Benchmark for Ti2Ga (P63/mmc)

Lattice constant a
- calculated, GGA-PBEsol: 4.475 Å
- calculated, HSE06+D3: 4.434 Å
- calculated, LDA: 4.43 Å
- calculated, vdW-DF2: 4.608 Å
- calculated, revPBE+D3: 4.434 Å
- calculated, MS2: 4.493 Å
- calculated, vdW-DF3-opt2: 4.498 Å
- calculated, PBE0: 4.519 Å
- calculated, GGA-PBE: 4.528 Å
- calculated, HSEsol: 4.479 Å
- calculated, OFR2: 4.48 Å
- calculated, r²SCAN+D4: 4.508 Å
- calculated, SCAN: 4.513 Å
- calculated, AM05: 4.474 Å
- measured: 4.51 Å (Ni2In type, approximate composition, X-ray diffraction)

Formation energy
- calculated, GGA-PBEsol: -0.446 eV/atom
- calculated, r²SCAN+rVV10: -0.471 eV/atom
- calculated, PET-OMAD-S (machine-learned potential): -0.444 eV/atom
- calculated, LDA: -0.468 eV/atom
- calculated, revPBE+D3: -0.456 eV/atom
- calculated, GGA-PBE: -0.402 eV/atom
- calculated, r²SCAN+D4: -0.465 eV/atom
- calculated, PET-MAD-S 1.6 (machine-learned potential): -0.465 eV/atom
- calculated, optB88-vdW: -0.395 eV/atom
- calculated, OFR2: -0.431 eV/atom
- calculated, LAK: -0.442 eV/atom
- calculated, HSE: -0.46 eV/atom
- calculated, BEEF-vdW, with its ensemble's spread: -0.382 eV/atom
- calculated, rMS-RPBEl: -0.443 eV/atom
- measured: -117 kJ/mol, or -0.4042 eV/atom (formation enthalpy, powder, 298 K, direct synthesis calorimetry)

Lattice constant c
- calculated, AM05: 5.385 Å
- calculated, r²SCAN+D4: 5.45 Å
- calculated, RPBE: 5.531 Å
- calculated, HSE06+D3: 5.369 Å
- calculated, GGA-PBE: 5.468 Å
- calculated, PBE0: 5.489 Å
- calculated, r²SCAN: 5.467 Å
- calculated, LDA: 5.308 Å
- calculated, vdW-DF-cx: 5.393 Å
- calculated, GGA-PBEsol: 5.387 Å
- calculated, SCAN: 5.425 Å
- calculated, BLYP: 5.524 Å
- calculated, HSEsol: 5.426 Å
- calculated, vdW-DF3-opt2: 5.404 Å
- measured: 5.5 Å (Ni2In type, approximate composition, X-ray diffraction)
- measured: 5.501 Å (B8_2 (Ni2In type))

Volume
- calculated, optB88-vdW: 16 Å³/atom
- calculated, AM05: 15.56 Å³/atom
- calculated, MACE-MPA-0 (machine-learned potential): 16.25 Å³/atom
- calculated, HSEsol: 15.71 Å³/atom
- calculated, LAK: 16.84 Å³/atom
- calculated, GGA-PBEsol: 15.57 Å³/atom
- calculated, PBE0: 16.18 Å³/atom
- calculated, BLYP: 16.75 Å³/atom
- calculated, r²SCAN: 16.11 Å³/atom
- calculated, LDA: 15.05 Å³/atom
- calculated, OFR2: 15.71 Å³/atom
- calculated, rMS-RPBEl: 16.23 Å³/atom
- calculated, B3LYP: 16.56 Å³/atom
- calculated, GGA-PBE: 16.2 Å³/atom
- measured: 16.15 Å³/atom (diffraction)